Compound	Space group	System	Method	Remark	Result	expt.
Ag2Cr3TaS8	P2221	-	r2SCAN	metallic, and in good metals electrons carry most of the heat	Pugh's ratio B/G 3.09; longitudinal sound velocity 4.84 km s⁻¹; speed of sound (transverse waves) 2.30 km s⁻¹; average sound velocity 2.59 km s⁻¹; ΘD 287 K; amorphous limit of the lattice thermal conductivity 0.73 W m⁻¹ K⁻¹	-
W3MoC4	Amm2	-	LDA	-	calculated energy gap 0.00 eV	-
delafossite AgAlO2	R-3m	at 3 GPa	PBEsol	without LO-TO splitting	top zone-centre optical mode 710 cm-1	AgAlO2 (3-layer polytype, R-3m) at ambient pressure: highest zone-centre phonon 711 cm⁻¹ (powder, Raman)
AuOCl	R-3	-	r2SCAN	-	atomic volume 19.4 Å³ per atom	volume 18.98 Å³/atom (diffraction)
Ti5Ga2Te2	Cmce	-	r2SCAN	-	(ρλ)_max (worst transport axis) 82.9 ×10⁻¹⁶ Ω m²	-
CaTeO3	P21/c	-	r2SCAN	-	mean net atomic charge of Ca from Bader analysis 1.64 e; mean net atomic charge of Te from Bader analysis 2.27 e; mean net atomic charge of O from Bader analysis -1.30 e	-
LaYInGa	F-43m	-	r2SCAN	-	mean net atomic charge of La from Bader analysis 1.16 e; mean net atomic charge of Y from Bader analysis 1.46 e; mean net atomic charge of In from Bader analysis -1.34 e; mean net atomic charge of Ga from Bader analysis -1.28 e	-
NbMoTe4	C2/m	-	r²SCAN+rVV10	-	formation enthalpy -0.33 eV per atom	-
Zr2Ni2Cu2InAl	P-4m2	-	r2SCAN	-	interband ε2 averaged over 800–2500 nm 33	-
BiN2F3	P21/m	(012) face, terminated by Bi over NF	r²SCAN+rVV10	-	calculated surface band gap 5.33 eV	-
Ca2Ni4GaGe3	P-4m2	-	r2SCAN	-	formation enthalpy -0.53 eV per atom	-
FeRh5Cu2	I4/mmm	-	r2SCAN	-	compression modulus 225 GPa	-
α-MoCl3	-	-	r²SCAN + spin-orbit coupling	-	Mo orbital moment for magnetization along [103] -0.055 μB	-
Sr2PtCuGa4	Amm2	-	r2SCAN	-	calculated energy gap 0.00 eV	-
InAl3N2P2	Cm	-	HSEsol	doubtful	calculated minimum direct energy gap 0.568 eV	-
Sr2CuZn2P3	P63/mmc	-	HSE06 + spin-orbit coupling	-	intrinsic carrier concentration ni at T = 600 K 2.8e+16 cm⁻³; intrinsic carrier concentration ni at T = 900 K 7.8e+17 cm⁻³	-
Y6GaBi2	P-62m	-	r²SCAN+rVV10	-	Y 4d contribution to N(EF) in states per eV per Y atom 0.87; Ga 4s contribution to N(EF) in states per eV per Ga atom 0.037; Ga 4p contribution to N(EF) in states per eV per Ga atom 0.20; Bi 6s contribution to N(EF) in states per eV per Bi atom 0.008; Bi 6p contribution to N(EF) in states per eV per Bi atom 0.075	-
Hf4C3P	R-3m	-	r2SCAN	-	formation enthalpy -1.15 eV per atom	-
K2PdBi2	Cmcm	-	r²SCAN+rVV10	-	formation enthalpy -0.46 eV per atom	-
BeCdHgSe3	P3m1	-	WC	doubtful: the gap is so narrow that the bands may be inverted	electron effective mass m* 0.04 mₑ	-
NaNdSe2	R-3m	-	PBEsol	-	net magnetic moment μ 0.75 μ_B/atom	-
Y4Cr2TaSbO14	C2/m	-	a learned potential, quasi-harmonic to first order, on a structure that the potential relaxed and DFT didn't	-	orientationally averaged coefficient of linear thermal expansion α at 300 K from a machine-learned interatomic potential 7.8 ppm/°C; average coefficient of linear thermal expansion between 300 and 1000 K from a machine-learned interatomic potential 9.1 ppm/°C; mean Grüneisen constant at 300 K using a machine-learned force field 1.74; thermal pressure coefficient at 300 K from a machine-learning potential 4.56 MPa/K	-
Zr2PdGa8	P4/mmm	-	r2SCAN	-	calculated energy gap 0.00 eV	-
Rh5Cd	P4/mmm	-	HSEsol	-	electronic DOS in a window of about ±0.2 eV centered on the Fermi energy 0.864 states/eV per atom	-
AuSe2O5	C2/c	-	r²SCAN+rVV10	-	net magnetic moment μ 0.00 μ_B/atom	-
GdZnGaGe2	P3m1	-	PBEsol	-	maximum atomic magnetic moment μ_max 6.91 μB; μ0M 0.80 T; absolute spin polarisation at the Fermi level 41 %; min(E_non-FM) − EFM 6 meV per magnetic atom	-
Ba6Sb3P	P21/c	-	r²SCAN+rVV10	-	second-order elastic constant C44 11.2 GPa; second-order elastic constant C55 5.8 GPa; second-order elastic constant C66 13.4 GPa; second-order elastic constant C15 -0.4 GPa; second-order elastic constant C25 -1.9 GPa; second-order elastic constant C35 1.5 GPa	-
ScMg3Au2	Pmc21	-	r2SCAN	-	second-order elastic constant C11 98.1 GPa; second-order elastic constant C12 70.5 GPa; second-order elastic constant C13 75.1 GPa; second-order elastic constant C22 119 GPa; second-order elastic constant C23 52.6 GPa; second-order elastic constant C33 74.5 GPa	-
Cu3AgAl2	C2/c	-	r2SCAN	-	hyperbolic window width 0.00 eV; interband ε2 averaged over 800–2500 nm 43	-
NiAs-type PtSb	P63/mmc	-	r2SCAN	-	Δa/a (%) per 1% ΔV/V 0.37; percentage change in lattice constant c for a volume change of 1% 0.25	-
glassy O45.45Hf18.18Si18.18N18.18	-	carbon at an interstitial site (C_{i}), arithmetic mean over sites	HSE06	this method missed its lab check in oxides; a learned potential made the glass	vertical trap level above the valence band edge for q = +1 → 0 3.64 eV; vertical (Franck–Condon) +1 → 0 transition level below the CBM 0.74 eV; vertical trap level above the valence band edge for q = 0 → +1 0.75 eV; vertical (Franck–Condon) 0 → +1 transition level below the CBM 3.64 eV; vertical trap level above the valence band edge for q = -1 → 0 1.19 eV; vertical (Franck–Condon) -1 → 0 transition level below the CBM 3.19 eV	-
MnInO3	P63/mmc	-	r²SCAN+U	-	valence-band separation Ev1 − Ev2 within the VBM spin channel 0.00 eV	-